C34H42N6NiS4 [P-1] / r2SCANh / theoretical minimum direct energy gap 1.193 eV
Mg5Se2Te3 [R3m] / LAK / theoretical minimum direct energy gap 2.663 eV
MgAs2O6 [P-31m], uniaxial strain ∥ [11-20]: -1.6% / TPSS / theoretical minimum direct energy gap 3.304 eV
Sr2PtH4 [I4/mmm] / DFT (r2SCAN) / theoretical minimum direct energy gap 1.504 eV
CuMgRbTe2 [I-4m2] / DD-RSH-CAM / theoretical minimum direct energy gap 3.285 eV
Zn3HgS2Se2 [Pm], uniaxial strain ∥ [100]: +2% / DD-PBE0+SOC / theoretical minimum direct energy gap 1.652 eV
C6H10Cl4N4Sn [P-1] / r2SCAN+rVV10 / theoretical minimum direct energy gap 1.870 eV
Al3PAs2 [P3m1] / evGW0@PBEsol / theoretical minimum direct energy gap 2.682 eV
C7H4Br2O [P21], on the lattice of C7H4Cl2O / vdW-DF3-opt1 / theoretical minimum direct energy gap 2.102 eV
Zr2N2Te [Immm] / hybrid DFT (HSE06) / theoretical minimum direct energy gap 1.326 eV
elpasolite Cs2NaYBr6 [Fm-3m] / DFT (r2SCAN) / theoretical minimum direct energy gap 4.739 eV
ScBiS3 [R3c], -2% biaxial strain in the (0001) plane / hybrid DFT (HSE06) / theoretical minimum direct energy gap 2.365 eV / ΔE vs. the undeformed cell 6.929 meV per atom / average in-plane stress (σxx + σyy)/2 (tensile > 0) -2.252 GPa
Sn2PbS2Se(100) surface [Cmc2_1], 11.3 Å thick film / hybrid DFT (HSE06) / theoretical minimum direct energy gap 1.266 eV
RhTiAs [F-43m], ε = +2% along [111], all other strain components zero / evGW@r2SCAN / theoretical minimum direct energy gap 1.745 eV
TaSn2ScO6 [P4/mmm] / DFT (r2SCAN) / theoretical minimum direct energy gap 1.963 eV
inverse perovskite Ba3GeO [Pnma], [001]–[100] shear strain: +1.2% / hybrid DFT (HSE06) / theoretical minimum direct energy gap 0.704 eV [experiment: Ba3GeO (Pnma): optical gap 0.58 eV (at an unstated temperature, by diffuse reflectance, on a polycrystal)]
Zn2SrBa3S6 [Cm] / hybrid DFT (HSE06) / theoretical minimum direct energy gap 3.032 eV
Sc2Ba2O5 [Pbam], under an applied pressure of 6 GPa / GLLB-SC / theoretical minimum direct energy gap 6.138 eV
KLi2BP2 [I4/mmm] / hybrid DFT (HSE06) / theoretical minimum direct energy gap 2.271 eV
Sn2PbBaO6 [Amm2], under biaxial strain of +1% in the (001) plane, other dimensions fixed / HSE06@PBE / theoretical minimum direct energy gap 2.501 eV
Pb2BaTe3 [P-3m1] / GLLB-SC / theoretical minimum direct energy gap 2.298 eV
SrPdO3 [C2/m], +2% biaxial strain in the (010) plane / r2SCAN+D3(BJ) / theoretical minimum direct energy gap 1.895 eV
Sr4Sb2O [I4mm], +2% uniaxial strain along [001] / hybrid DFT (HSE06) / theoretical minimum direct energy gap 1.668 eV
ZrHfBa2O6 [Fm-3m], under an applied pressure of 5 GPa / DFT-LDA / theoretical minimum direct energy gap 3.304 eV